Simulation summary

Q: What does r2SCAN meta-GGA give for rhombohedral KNa4Cl5 [R-3m]?
A: The min. optical phonon freq. at Γ (imag. as negative) is 56.32 cm^-1.

Task: estimate the DFT (PBEsol) result for rhombohedral CdHgZn2Se4 [R3m].
Answer: min. optical phonon freq. at Γ (imag. as negative) 23.07 cm^-1

Task: estimate the r2SCAN+D3(BJ)-ATM result for γ-germanium nitride [Fd-3m] (+3% strain applied along the [111] axis).
Answer: min. optical phonon freq. at Γ (imag. as negative) 146.2 cm^-1, average ε∞ 6.473, polarization-averaged long-wavelength refractive index 2.544 and refractive index difference ne − no 0.064
As measured, unstrained Ge3N4 (Fd-3m) has a refractive index of 2.4 (Brillouin scattering combined with laser ultrasonics).

Q: What does DFT (PBEsol) give for rhombohedral KInCl2 [R-3m]?
A: The min. optical phonon freq. at Γ (imag. as negative) is -62.55 cm^-1.

Q: What does PET-OMAD-S (machine-learned potential) give for tetragonal Lu10CuAu [I4/mmm]?
A: The min. optical phonon freq. at Γ (imag. as negative) is 44.18 cm^-1.

Task: estimate the r2SCAN meta-GGA result for In4AlN2Sb3 [R3m].
Answer: min. optical phonon freq. at Γ (imag. as negative) 23.37 cm^-1

Q: What does SevenNet-0 (machine-learned potential) give for tetragonal Sr2ZnAl7 [P-4m2]?
A: The min. optical phonon freq. at Γ (imag. as negative) is 27.49 cm^-1.

Task: estimate the r2SCAN meta-GGA result for tetragonal LiBaSeH [P4/nmm].
Answer: min. optical phonon freq. at Γ (imag. as negative) -287.2 cm^-1, average ε∞ 4.555, polarization-averaged long-wavelength refractive index 2.134 and refractive index difference ne − no -0.073